Simulation summary

| Formula | Symmetry | Case | Method | Remark | Result | lab value |
|---|---|---|---|---|---|---|
| Ba2PBr | R-3m, No. 166 | - | DFT (r2SCAN) | - | bulk elastic modulus 29 GPa | - |
| CaRu2B6 | Immm | - | DFT (r2SCAN) | - | Ru quadrupolar coupling constant C_Q (absolute value) 72.6 MHz; Ru NQR frequency ν_NQR (highest line) 19.4 MHz | - |
| Zn2Sn2As3P | C2 | - | r2SCAN+SOC | The undoped crystal's own electrons and holes change the coefficient by 10 μV/K or more up to 10¹⁸ per cm³ at 600 K and up to 10¹⁹ at 900 K, and the second set's often at heavier doping and lower temperature too. Those values hang on the gap, and on giving electrons and holes the same relaxation time. r2SCAN usually makes a gap too narrow. HSE06 gives these bands a gap of 0.95 eV | undoped electrical conductivity over relaxation time along the third principal axis at 300 K 2.8e-05 ×10¹⁸ per Ω m s; undoped electrical conductivity over relaxation time along the third principal axis at 600 K 0.014 ×10¹⁸ per Ω m s; undoped electrical conductivity over relaxation time along the third principal axis at 900 K 0.15 ×10¹⁸ per Ω m s | - |
| Ba3Dy2O5Cl2 | I4/mmm, No. 139 | - | DFT (r2SCAN) | - | effective mass of electrons 0.65 mₑ | - |
| Ag6PbF12 | R-3, No. 148 | - | hybrid DFT (HSE06) | - | calculated bandgap E_g for a single spin orientation 2.15 eV | - |
| NaAgMn2Cl6 | R3 | - | r2SCAN+U | - | Curie temperature 67 K; mean-field estimate of the ordering temperature 95 K; Curie–Weiss temperature -106 K; energy span of the magnon dispersion 9.9 meV | - |
| ZnBeTe2 | P3m1, No. 156 | - | r2SCAN+rVV10 | - | in-plane (ab) electron effective mass 0.36 mₑ; m_e*[001] 0.46 mₑ | - |
| NH4LiPO3F | P21/c, No. 14 | p-type carriers | r2SCAN+SOC | The holes are so heavy that they may hop rather than move in bands, which the calculation assumes | thermoelectric power at 600 K and a carrier density of 1e+18 cm⁻³ 874 μV K⁻¹; thermoelectric power at 600 K and a carrier density of 1e+19 cm⁻³ 676 μV K⁻¹; thermoelectric power at 600 K and a carrier density of 1e+20 cm⁻³ 477 μV K⁻¹; thermoelectric power at 600 K and a carrier density of 1e+21 cm⁻³ 279 μV K⁻¹ | - |
| chalcopyrite-type CuPN2 | - | - | DFT (r2SCAN) | - | root-mean-square displacement of Cu along one axis at 0 K 0.047 angstrom; root-mean-square displacement of P along one axis at 0 K 0.037 angstrom; root-mean-square displacement of N along one axis at 0 K 0.049 angstrom | - |
| CdThBr6 | R-3, No. 148 | - | r2SCAN+rVV10 | - | formation energy relative to the convex hull 68 meV atom⁻¹; E_coh 3.63 eV per atom; ρ_calc 5.28 g/cm3; SOC-corrected formation energy -1.558 eV per atom | - |
| Y2Ir3Ge | R-3m, No. 166 | - | DFT (r2SCAN) | - | ΔH_f -0.9 eV per atom | - |
| epsilon-Ni3N | - | +0.5% [1-100] uniaxial strain | PBEsol+DMFT | - | largest local d moment surviving at long times in the paramagnet 0.097 μB; largest equal-time local magnetic moment of any d shell 1.072 μB; m*/m_band 1.541 | - |
| ThOSe | P4/nmm, No. 129 | Th monovacancy | r2SCAN with HSE06 band edges | further charges may be stable | trap level E_t − E_v (0/4-) 0.54 eV; trap depth E_c − E_t (0/4-) 1.07 eV | - |
| CuAlGeTe4 | I-4, No. 82 | - | DFT (r2SCAN) | signs depend on the cell's orientation | SHG coefficient d14 -256 pm/V; SHG coefficient d31 -80.7 pm/V | - |
| ZnSn2F6 | P21/c | - | DFT (r2SCAN) | - | ratio of bulk modulus to shear modulus 1.55; v_l 2.21 km s⁻¹; shear sound velocity 1.30 km s⁻¹; average speed of sound 1.44 km s⁻¹; Debye temperature θ_D 163 K; κ_L,min 0.39 W/m-K | - |
| Sr2BiVO6 | Cmc21, No. 36 | - | DFT (r2SCAN) | - | C11 118 GPa; C12 24.8 GPa; C13 51.0 GPa; C22 68.3 GPa; C23 40.4 GPa; C33 152 GPa | - |
| Pb2FePaO8 | Cmmm, No. 65 | 57Fe nuclear gamma resonance (NGR) spectrum | DFT (r2SCAN) | - | isomeric shift of Fe referred to alpha iron 0.55 mm/s; Fe quadrupole splitting -0.22 mm/s; main component V_zz of the EFG tensor at Fe -1.28 ×10²¹ V/m²; quadrupole asymmetry parameter for iron 0.28; spin magnetic moment in the Fe atomic sphere 3.91 μB | - |
| Ti2MnFe | P4/mmm, No. 123 | - | DFT (r2SCAN) | - | ε_2^inter(0.5 eV) 49; ε_2^inter(0.75 eV) 35; ε_2^inter(1 eV) 25; ε_2^inter(1.25 eV) 25; ε_2^inter(1.5 eV) 23; ε_2^inter(2 eV) 23 | - |
| F | R-3m, No. 166 | P = 4 GPa | HSE06+D3 | doubtful: two programs disagree under rVV10 | calculated band gap 5.6 eV | - |
| LaVO4 | I41/a | - | hybrid DFT (HSE06) | - | V/N 13 Å³ per atom | LaVO4 (P21/c): volume = 13.91 Å³/atom (diffraction) |
| Y2MnIr3P4 | P-4m2, No. 115 | - | DFT (r2SCAN) | - | volume scaling exponent of the magnetic moment 1.15; inverse volume compressibility 162 GPa | - |
| Rb3Mn2Cl7 | I4/mmm, No. 139 | - | hybrid DFT (HSE06) | - | highest Mn on-site moment magnitude within atom-centered spheres 4.45 μB | ordered moment = 4.2 μB (Sr3Ti2O7 type, for Mn, along c, grown from the melt, neutron diffraction) |
| Ba2HfSe4 | I4/mmm | - | r2SCAN+rVV10 | - | minimum Hf–Se interatomic distance 2.57 angstrom; minimum Ba–Se interatomic distance 3.18 angstrom | - |
| LaYAgAu | F-43m, No. 216 | - | DFT (r2SCAN) | - | La 5d PDOS at E_F (states/eV/La atom) 0.84; La 4f PDOS at E_F (states/eV/La atom) 0.10; Y 4d PDOS at E_F (states/eV/Y atom) 0.77; Ag 4d PDOS at E_F (states/eV/Ag atom) 0.052; Au 5d PDOS at E_F (states/eV/Au atom) 0.089 | - |